Simulation summary

crystal	symmetry	system	method	remark	result	observed
TaLi$_{7}$O$_{6}$	R3	-	WC	-	theoretical VBM–CBM gap 4.5 eV	-
HfZrNiS4	Cm	+2% biaxial strain in the (001) plane, other dimensions held	PBEsol	-	lowest zone-center optical phonon frequency (negative if imaginary) 96.66 1/cm	-
La2GeTaN5	Cmc21	-	r2SCAN	-	mean atomic volume 14 Å3/atom	-
CoCuRb$_{2}$Br$_{6}$	P$\bar{1}$	-	r2SCAN+U+rVV10	-	hole effective mass perpendicular to the ab plane 0.47 mₑ; hole effective mass at 4° from the a axis 1.9 mₑ; hole mass m$_{h}$ at 4° off the b-axis 2.1 mₑ	-
Ru$_{2}$MnTi$_{3}$	P4/mmm	-	r2SCAN	-	maximum local spin magnetic moment μ$_{spin}$ within a sphere 2.71 μB	-
Fe$_{7}$Hf$_{4}$Si$_{6}$	Im$\bar{3}$m	-	r2SCAN	-	theoretical band gap including spin-orbit coupling 0.00 eV	-
MoTe1.933O0.067	P63/mmc	random alloy	HSE06	-	theoretical band gap including spin-orbit coupling 1.20 eV; theoretical min. direct gap 1.42 eV; theoretical E$_{g}$ bowing factor 0.86 eV	-
Y(CN2)F	P21/m	self-trapped hole	r2SCAN	-	stabilisation energy of the self-trapped state 0.30 eV; trap level above the valence band edge 1.00 eV; lattice distortion energy 0.70 eV	-
Sr2CaO3	Fddd	holes	HSE06+SOC	-	Seebeck coefficient S at T = 900 K and doping concentration 1e+18 cm⁻³ 845 μV/K; Seebeck coefficient S at T = 900 K and doping concentration 1e+19 cm⁻³ 647 μV/K; Seebeck coefficient S at T = 900 K and doping concentration 1e+20 cm⁻³ 449 μV/K; Seebeck coefficient S at T = 900 K and doping concentration 1e+21 cm⁻³ 255 μV/K	-
La$_{3}$Si$_{2}$	P4/mbm	-	PBEsol	-	shear modulus of elasticity 25 GPa; tensile modulus 66 GPa	-
YKSiS$_{4}$	P2$_{1}$	T = 300 K	r2SCAN	-	cutoff frequency for 50% of the phonon heat transport 39 1/cm; cutoff frequency for 90% of the phonon heat transport 155 1/cm	-
AuNa$_{2}$Rb$_{3}$Sb$_{2}$	R$\bar{3}$m	-	r2SCAN+rVV10 shifted to the HSE06 gap	-	index of refraction at 589 nm for light polarized perpendicular to the c-axis 3.21; refractive index at 589 nm for light polarized along c 4.65	-
In$_{2}$Ti$_{6}$N(0001)	P$\bar{3}$m1	outermost layer 2 Ti, subsurface TiIn	r2SCAN	-	electron work function 4.2 eV	-
Ga$_{2}$Te$_{5}$	Cmc2$_{1}$	holes in the valence band	r2SCAN+SOC	The undoped crystal's own electrons and holes change the coefficient by 10 μV/K or more up to 10¹⁹ per cm³ at 900 K, and the second set's often at heavier doping and lower temperature too. Those values hang on the gap, and on giving electrons and holes the same relaxation time. r2SCAN usually makes a gap too narrow	Seebeck coefficient S at T = 900 K and doping concentration 1e+18 cm⁻³ 146 μV/K; Seebeck coefficient S at T = 900 K and doping concentration 1e+19 cm⁻³ 496 μV/K; Seebeck coefficient S at T = 900 K and doping concentration 1e+20 cm⁻³ 322 μV/K; Seebeck coefficient S at T = 900 K and doping concentration 1e+21 cm⁻³ 128 μV/K	-
1T-PdTe$_{2}$	-	-	r2SCAN	-	mean atomic volume 25 Å3/atom	volume 23.90 Å³/atom (113 K, diffraction)
TeO3	C2/m	holes	r2SCAN+SOC	-	Seebeck coefficient S at T = 300 K and doping concentration 1e+18 cm⁻³ 745 μV/K; Seebeck coefficient S at T = 300 K and doping concentration 1e+19 cm⁻³ 547 μV/K; Seebeck coefficient S at T = 300 K and doping concentration 1e+20 cm⁻³ 351 μV/K; Seebeck coefficient S at T = 300 K and doping concentration 1e+21 cm⁻³ 172 μV/K	-